Calculated properties

crystal; space group; system; theory; remark; result; expt.
RbCuAl(PO₄)₂; P2₁/c; -; r2SCAN; -; distance to the next valence band of its spin 0.00 eV; -
Ga₂Al₂N₃P; P3m1; -0.8% biaxial strain in the (0001) plane; PET-OMat-S (machine-learned potential); without LO-TO splitting; top optical phonon 712 cm⁻¹; -
AuGeSi; Amm2; -; r2SCAN; -; "shear modulus 30.1 GPa; Young's modulus 79.4 GPa; Poisson ratio 0.32; density 7.68 g/cm³; hydrostatic bulk modulus 56.2 GPa; universal anisotropy index 5.9"; -
L21 Co₂FeGa; -; double counting: fixed, bands: r2scan, kelvin: 600; r2SCAN+DMFT at 600 K with a fixed double counting, paramagnetic; -; "paramagnet's gap by DMFT 0.0 eV; paramagnet's largest lasting local moment along one axis by DMFT 2.61 μB; largest instantaneous local moment along one axis by DMFT 2.82 μB"; Co2FeGa (Fm-3m): band gap 0 eV (metallic, no gap)
Cu₁₅Ge₄ (copper germanide); I4̄3d; -; r2SCAN; -; volume 12 Å³ per atom; -
cubic strontium magnesium tungstate; -; (100) face, a half layer of Sr₂O₂ termination above MgWO₄; r2SCAN; -; "empty surface states below conduction bottom 0.15 eV; tensile surface stress averaged over directions 1.6 N/m"; -
Mg₃Rh₄As (magnesium rhodium arsenide); I4/mmm; -; r2SCAN; -; "field gradient Vzz (Rh) 2.37 ×10²¹ V/m²; field gradient's asymmetry (Rh) 0.73; field gradient Vzz (As) 1.06 ×10²¹ V/m²; field gradient's asymmetry (As) 0.00; quadrupole coupling size (As) 7.98 MHz; highest NQR line (As) 3.99 MHz"; -
CaCu5-type lanthanum pentanickel; -; -; r2SCAN, Reuss's bound at 300 K; -; Reuss bulk modulus at 300 K by r2SCAN 139.0 GPa; bulk modulus 126.8 GPa (single crystal)
zincospiroffite (Zn₂Te₃O₈); -; -; r2SCAN; -; isochoric specific heat at 298 K 0.397 J/(g K); -
K₃PrHo₂Te₆ (potassium praseodymium holmium telluride); C2/m; -; r2SCAN+rVV10 shifted to the HSE06 gap; -; "refractive index at long wavelengths 2.50; electronic permittivity 6.24; refractive index at 589 nm 2.80; birefringence at long wavelengths 0.179; birefringence at 589 nm 0.326; onset of direct absorption at 1 per μm 2.79 eV"; -
Zn₄BeS₅ (zinc beryllium sulfide); I4̄m2; F_S center, site 2c at 0 0.5 0.25; r2SCAN with HSE06 band edges; -; emission width at 300 K (hole capture at charge -1) 0.50 eV; -
CuAsO₄; C2/m; -; r2SCAN+rVV10; -; "shear modulus 39.7 GPa; Young's modulus 95.1 GPa; Poisson ratio 0.20; density 4.81 g/cm³; hydrostatic bulk modulus 23.6 GPa; universal anisotropy index 24"; -